Simulation summary

PBEsol predicts that InAlP2 (No. 156) has an elastic constant C33 of 153.2 GPa, an elastic constant C44 of 30.22 GPa, a Poisson's ratio (Hill average) of 0.290, a Vickers hardness (empirical estimate) of 5.587 GPa, a longitudinal speed of sound in a polycrystal of 5.804 km/s and a transverse speed of sound in a polycrystal of 3.158 km/s.
r2SCAN+rVV10 predicts that TlSn2Cl5 (No. 140) has a magnetic moment of 0.00 μB per atom.
r2SCAN+U gives Be2Ti5O12 (No. 10) a density of 3.93 g/cm³ and an energy above competing phases of 90 meV/atom.
r2SCAN+D4 predicts that As3PS3 (No. 62) has a density of 3.21 g/cm³ and an energy above competing phases of 2 meV/atom.
PBE gives TiGeO4 (No. 65) a hole mass (harmonic mean over directions) of 1.767 m_e.
WC predicts that a (10-11)-oriented 3R-CaSi2 surface (No. 166) (16.1 Å film) has a density of states within about 0.2 eV of the Fermi level of 0.361 states/eV per atom.
r2SCAN gives CsRbAu (No. 63) a volume of 54.3 Å³ per atom.
rev-vdW-DF2 gives Sb2SI (No. 166) a formation energy of -0.20 eV per atom.
PBE+SOC predicts that Mo has a density of states within about 0.2 eV of the Fermi level of 0.609 states/eV per atom and a mean Fermi velocity of 8.032 10⁵ m/s.
r2SCAN gives MnTa2N4 (No. 227) a magnetic moment of 0.00 μB per atom.
r2SCAN predicts that TlFeS2 (No. 122) has a largest atomic moment of 3.34 μB, a magnetisation of 0.00 T and a lead of parallel spins over the best other order of -554.1 meV per magnetic atom. In the lab, TlFeS2 (C2/m) shows an ordered moment of 1.85 μB (for Fe, moment perpendicular to chain).
r2SCAN+rVV10, harmonic predicts that Li2ZnGeTe4 (No. 82) has a top of the phonon spectrum by r2SCAN of 358 cm⁻¹, a most imaginary phonon (negative, or 0 if there is none) by r2SCAN of 0 cm⁻¹, a lowest optical phonon at Γ (negative if imaginary) by r2SCAN of 43 cm⁻¹, a mean frequency of Ge's vibrations by r2SCAN of 183 cm⁻¹, a root-mean-square displacement of Ge along one axis at 0 K by r2SCAN of 0.0445 Å and a mean force constant of Ge by r2SCAN of 169 N/m.
r2SCAN predicts that C11b NbSi2 has a lowest optical phonon at the zone centre (negative if imaginary) of 257.3 cm⁻¹.
r2SCAN+rVV10 gives FeAlO3(OH) (C2/m) a largest atomic moment of 2.99 μB, a magnetisation of 0.00 T and a lead of parallel spins over the best other order of -199.9 meV per magnetic atom.
PBE gives Ba2BiNbO6 (No. 148) a formation energy of -2.46 eV per atom.
spin-polarised G₀W₀@HSE06 (with PBE+U's spin-orbit coupling added) predicts that Cd3Mn2O5 (No. 12) (start: HSE06) has a band gap by G0W0 from HSE06 with spin-orbit coupling of 1.46 eV, a splitting of the conduction edge between the spins by G0W0 from HSE06 with spin-orbit coupling of 0.00 eV and a margin from the conduction edge up to the lowest empty d level by G0W0 from HSE06 with spin-orbit coupling of 4.65 eV.
r2SCAN gives CaTi3S6 (No. 162) (remark: the magnetic order is undecided) a magnetic moment of 0.00 μB per atom.
PBE gives LaRu3Si2 (P6/mmm) a density of 8.18 g/cm³, an energy above competing phases of 97 meV/atom, a cohesive energy of 6.23 eV/atom and a states at Fermi level of 0.96 per eV per atom.
PBEsol predicts that Tl2InGaSe4 (No. 121) has an electron effective mass of 0.37 electron masses.
r2SCAN gives TaRhSi (No. 62) a volume of 14.5 Å³ per atom. Experimentally, it has a volume of 14.51 Å³/atom (diffraction).
WC gives a (0 0 1)-oriented rock-salt PbSe surface (12.4 Å film) a surface ionization energy of 4.51 eV.
r2SCAN+U gives FeF2 (No. 162) a volume of 12.1 Å³ per atom. Measurements on FeF2 (P42/mnm) find a volume of 12.16 Å³/atom (diffraction).
r2SCAN gives Ba3MnN3 (P63/m) a magnetic moment of 0.00 μB per atom.
PBE gives Pu (No. 139) a volume of 23.2 Å³ per atom. When Pu (P21/m) is measured, the volume is 20.04 Å³/atom (diffraction).